Calculated properties

With r2SCAN+rVV10, we obtain for Sb₇Te in R3̄m a volume per atom of 32.4 Å³/atom. Calculations on Au₃O₂(CO₃)₂ in P2₁/c with r²SCAN yield an energy above hull (E_hull) of 30 meV atom⁻¹, a cohesive energy (E_coh) of 4.38 eV per atom, a ρ_calc of 6.95 g/cm³ and a SOC-corrected formation energy of -0.687 eV per atom. Calculations on TlBa₂ReO₆ in C2/m with r²SCAN yield a ρ_calc of 7.41 g/cm³, an energy relative to competing phases of -17 meV atom⁻¹ and a cohesive energy (E_coh) of 5.36 eV per atom. Calculations on a N-for-Se substitution in ferroselite (FeSe₂) with r2SCAN with HSE06 band edges (remark: further charges may be stable) yield a ZPL energy for hole capture by the -1 charge state of 0.94 eV, a Franck–Condon shift for hole capture at charge -1 of 0.26 eV, an average phonon energy ⟨ħω⟩ for hole trapping at a defect of charge -1 of 22 meV, a lower-bound estimate of the Huang–Rhys parameter S for hole trapping in charge state -1 of 11.7, a crossing-point barrier for nonradiative multiphonon hole capture by the center in charge state -1 of 0.44 eV and a luminescence peak if a centre of charge -1 captures a hole radiatively of 0.68 eV. With PBEsol, we obtain for SrSc₂HfO₆ in P3̄m1 a wavenumber of the lowest-lying optical phonon at the Brillouin zone centre (negative if imaginary) of 60.08 cm-1, a mean high-frequency relative permittivity of 4.341, a static refractive index n(0) averaged over directions of 2.084 and a signed birefringence (nε − nω) of 0.083. With HSE06, we obtain for fluorite-type AmO₂ a largest local magnetic moment (spin contribution) of 4.974 Bohr magnetons. Calculations on SnF₄ in Ccce with r2SCAN+rVV10 yield an energy above hull (E_hull) of 54 meV atom⁻¹, a cohesive energy (E_coh) of 4.02 eV per atom, a ρ_calc of 5.57 g/cm³ and a SOC-corrected formation energy of -2.614 eV per atom. In experiments on SnF4 (I4/mmm), the cohesive energy is 3.69 eV per atom (heats of formation), the density is 4.78 g/cm³ (292 K) and the formation enthalpy is -1171 kJ/mol, or -2.428 eV/atom. With PBEsol, we obtain for AuAsO₂ in P2₁/m (+1.6% biaxial (001) strain at constant perpendicular cell length) a wavenumber of the lowest-lying optical phonon at the Brillouin zone centre (negative if imaginary) of 28.75 cm-1, a mean high-frequency relative permittivity of 7.735 and a static refractive index n(0) averaged over directions of 2.781. Calculations on olivine Fe₂GeS₄ with r²SCAN yield a mass-specific isochoric heat capacity at 298 K of 0.506 J/g·K. With r2SCAN+U, we obtain for KSrUCl₆ in P3̄1c a conduction-band effective mass parallel to the ab plane of 18 m₀ and an effective mass of electrons along the crystallographic c axis of 30 m₀. Calculations on KNaTlSb in F-43m with r2SCAN+rVV10 yield an effective mass of electrons of 0.38 m₀. Calculations on a Te₂O₅ (100) (P2₁)/La₂O₂Te (101) (I4/mmm) junction with r2SCAN+rVV10 yield a W_sep of 1.22 J m⁻², a shortest interfacial contact distance of 2.29 angstrom and an interface dipole (ID) of 4.72 eV. With r²SCAN, we obtain for RbSrBO3 in P213 a ρ_calc of 3.36 g/cm³, an energy relative to competing phases of 35 meV atom⁻¹ and a cohesive energy (E_coh) of 5.55 eV per atom. Calculations on a K₂Se₃ (100) (Cmc2₁)/CdSe (110) (F4̄3m) junction with r2SCAN+rVV10 yield a W_sep of 0.557 J m⁻², a shortest interfacial contact distance of 2.69 angstrom and an interface dipole (ID) of -0.596 eV. Calculations on CdSb₂ in I4₁22 (+1.5% biaxial (110) strain at constant perpendicular cell length) with r²SCAN yield an average nearest-neighbor distance of 2.875 angstrom, a shortest center-to-vertex distance in the Cd coordination polyhedron of 2.946 angstrom and a first-shell Cd bond distance (max.) of 2.957 angstrom. With r2SCAN+rVV10 with HSE06 band edges, we obtain for a Li-for-Hg substitution in HgCd₂S₃ in Cc (defect formation energy minimized over growth conditions) a formation energy (charge +1, Fermi level at VBM) of 1.06 eV, a formation energy (charge 0, Fermi level at VBM) of 1.10 eV and a formation energy (charge -1, Fermi level at VBM) of 1.16 eV. Calculations on NaLiZn2H6 in C2/c with r²SCAN yield a heat of formation of -0.15 eV per atom. Calculations on an As-for-Cu substitution in CuBS₂ in I4̄2d (with 6.25% arsenic) with PBEsol yield a theoretical largest energy gap near the Fermi level of 0.754 eV and a theoretical HOMO-LUMO gap of 0.754 eV. In the lab, CuBS2 (I-42d) shows an optical gap of 3.61 eV (at an unstated temperature, by diffuse reflectance, on a powder). With a dielectric-dependent hybrid + SOC, we obtain for the Sr₀.₅Pb₀.₅HfO₃/Y₀.₅Bi₀.₅Sc₀.₂₅In₀.₇₅O₃ heterojunction (substrate: Sr₀.₅Pb₀.₅HfO₃(001)) (remark: this method failed a lab check: barrier for electrons) a barrier height for electrons going from Sr₀.₅Pb₀.₅HfO₃ to Y₀.₅Bi₀.₅Sc₀.₂₅In₀.₇₅O₃ of -0.229 eV. With r²SCAN, we obtain for Ga₂Al₂Sn in P4/mbm a magnitude of CQ(Al) of 1.97 MHz, a max. NQR freq. (Al) of 0.552 MHz, a main component Vzz of the EFG tensor at Sn of -6.06 ×10²¹ V/m² and a Sn quadrupolar asymmetry parameter ηQ of 0.00. Calculations on Cs₂HgGeSe₄ in I4̄2m with HSE06 yield an effective mass of electrons of 0.28 m₀. Calculations on p-type carriers in Na₂SO₄ in Cmcm with HSE06 + SOC yield a S (900 K, doping 1e+18 cm⁻³) of 811 uV/K, a S (900 K, doping 1e+19 cm⁻³) of 612 uV/K, a S (900 K, doping 1e+20 cm⁻³) of 415 uV/K and a S (900 K, doping 1e+21 cm⁻³) of 223 uV/K. Calculations on Sr2Pd4GaSi3 in P-4m2 with r²SCAN yield a density of states at the Fermi level of 0.49 per eV per atom. With HSE06, we obtain for interstitial In in InF₃ in R3̄c (remark: further charges may be stable) a (3+/2+) charge transition level above the VBM of 4.13 eV, a (3+/2+) charge transition level below the CBM of 2.33 eV, a (2+/+) charge transition level above the VBM of 4.39 eV and a (2+/+) charge transition level below the CBM of 2.06 eV. Calculations on rock salt BaO with derived from diffusion Monte Carlo on cohesion (with LDA's fixed nodes) and from the RPA on formation and cohesion (on r2SCAN's orbitals) yield a cohesive energy missed by the RPA of 0.11 eV per atom. With full matrix elements in PBEsol, on HSE06's bands, we obtain for SrZn₂O₃ in Pmn2₁ (carriers: electrons) a full-matrix-element electron mobility of 130 cm² V⁻¹ s⁻¹. With r2SCAN with HSE06 band edges, we obtain for interstitial Ge in Ca2GeO4 in Pnma (remark: further charges may be stable) a ZPL energy for hole capture by the +1 charge state of 3.35 eV, a Franck–Condon shift for hole capture at charge +1 of 1.35 eV, a luminescence peak if a centre of charge +1 captures a hole radiatively of 2.00 eV and a 300 K emission peak width (FWHM) for capture of a VBM hole by the +1 charge state of 0.72 eV. Calculations on LaCoRhAs₂ in P4/nmm with r²SCAN yield a ρλ product along the least favorable axis of 37.6 ×10⁻¹⁶ Ω m². Calculations on Ca3CeV4O12 in Pm with HSE06 yield a maximum magnitude of the atomic-sphere moment μ(V) of 1.01 Bohr magnetons and a maximum magnitude of the atomic-sphere moment μ(Ce) of 0.91 Bohr magnetons. Calculations on YAgPb in P6̄2m with r²SCAN yield a reflectance at 450 nm of 56 %, a reflectance at 550 nm of 52 %, a reflectance at 633 nm of 50 % and a reflectance at 650 nm of 49 %. Calculations on ScGa₇N₈ in Cm (at a temperature of 300 K) with r²SCAN yield a median phonon MFP for thermal transport of 320 nm, a median vg of heat-carrying phonons of 3.7 km/s and a median relaxation time τ of the heat carriers of 71 ps. Calculations on La on Ba's site in BaLa2ZnS5 in I4/mcm with DD-RSH-CAM yield a (+/0) charge transition level above the VBM of 2.61 eV and a (+/0) charge transition level below the CBM of 0.02 eV.